{"formula": "(110) tetragonal TiTaCo2 surface", "sg": "No. 123", "case": "4.0 Å slab", "xc": "hybrid DFT (HSE06)", "calculated bandgap energy [eV]": 0.00}
{"formula": "orthorhombic Ra2Ge", "sg": "No. 62", "xc": "hybrid DFT (HSE06)", "calculated bandgap energy [eV]": 0.00}
{"formula": "artroeite (PbAl(OH)2F3)", "xc": "GW (G0W0 from r²SCAN)", "calculated bandgap energy [eV]": 7.57}
{"formula": "orthorhombic Mg2PbSnS4", "sg": "No. 25", "xc": "r²SCAN+rVV10", "calculated bandgap energy [eV]": 0.89}
{"formula": "tetragonal CuInSiSe4", "sg": "No. 82", "xc": "DFT (r2SCAN)", "calculated bandgap energy [eV]": 1.42}
{"formula": "monoclinic Ca2Zn3CdSe2Te4", "sg": "No. 5", "xc": "DFT-LDA", "calculated bandgap energy [eV]": 0.79}
{"formula": "cubic La2Ti3O9", "sg": "No. 197", "xc": "DFT (r2SCAN)", "calculated bandgap energy [eV]": 2.39}
{"formula": "hexagonal Sc3Hf2B4N3", "sg": "No. 186", "xc": "DFT (r2SCAN)", "calculated bandgap energy [eV]": 0.00}
{"formula": "cubic CdSe", "sg": "No. 216", "xc": "hybrid DFT (HSE06)", "calculated bandgap energy [eV]": 1.48, "observed": "band gap 1.7 eV (sphalerite, 300 K, direct)"}
{"formula": "WC-type MoC", "case": "under biaxial strain of +1.5% in the (0001) plane, other dimensions fixed", "xc": "hybrid DFT (HSE06)", "calculated bandgap energy [eV]": 0.00, "observed": "unstrained MoC (NaCl type, Fm-3m): band gap 0 eV (a metal, no gap)"}
{"formula": "cubic NiGaAl", "sg": "No. 216", "xc": "PBEsol+DMFT", "calculated bandgap energy [eV]": 0.00}
{"formula": "tetragonal ZrSiS4", "sg": "No. 141", "case": "pressure: 1 GPa", "xc": "hybrid DFT (HSE06)", "calculated bandgap energy [eV]": 2.52}
{"formula": "trigonal Ti4Ga2CN", "sg": "No. 164", "xc": "DFT (PBEsol)", "calculated bandgap energy [eV]": 0.00}
{"formula": "CaRhZn2", "sg": "R3m", "case": "on the lattice of CaAgZn2", "xc": "hybrid DFT (HSE06)", "calculated bandgap energy [eV]": 0.00}
{"formula": "tetragonal CaPaV2O8", "sg": "No. 119", "xc": "DFT (r2SCAN)", "calculated bandgap energy [eV]": 0.00}
{"formula": "rhombohedral TaNbRuCo3", "sg": "No. 160", "xc": "DFT-LDA", "calculated bandgap energy [eV]": 0.00}
{"formula": "epsilon-FeSi-type NiSi", "xc": "AM05", "calculated bandgap energy [eV]": 0.00, "observed": "NiSi (Pnma): band gap 0 eV (metallic, no gap)"}
{"formula": "L12 ScGa3", "sg": "No. 221", "xc": "DFT (r2SCAN)", "calculated bandgap energy [eV]": 0.00, "observed": "band gap 0 eV (a metal, no gap)"}
{"formula": "monoclinic Th(CO3)2", "sg": "No. 15", "xc": "hybrid DFT (HSE06)", "calculated bandgap energy [eV]": 6.50}
{"formula": "monoclinic Ra2OsO5(OH)", "sg": "No. 8", "xc": "hybrid DFT (HSE06)", "calculated bandgap energy [eV]": 1.45}
{"formula": "orthorhombic Ag4Br3Cl", "sg": "No. 59", "xc": "hybrid DFT (HSE06)", "calculated bandgap energy [eV]": 2.42}
{"formula": "filled skutterudite YbFe4P12", "xc": "DFT (r2SCAN)", "calculated bandgap energy [eV]": 0.00, "observed": "band gap 0 eV (a metal, no gap)"}
{"formula": "tetragonal Ta4CrW3N4", "sg": "No. 107", "case": "under biaxial strain of +3% in the (001) plane, other dimensions fixed", "xc": "hybrid DFT (HSE06)", "calculated bandgap energy [eV]": 0.00}
{"formula": "monoclinic Pb2HgS2Cl2", "sg": "No. 12", "case": "+1% (001) biaxial strain", "xc": "hybrid DFT (HSE06)", "calculated bandgap energy [eV]": 3.04}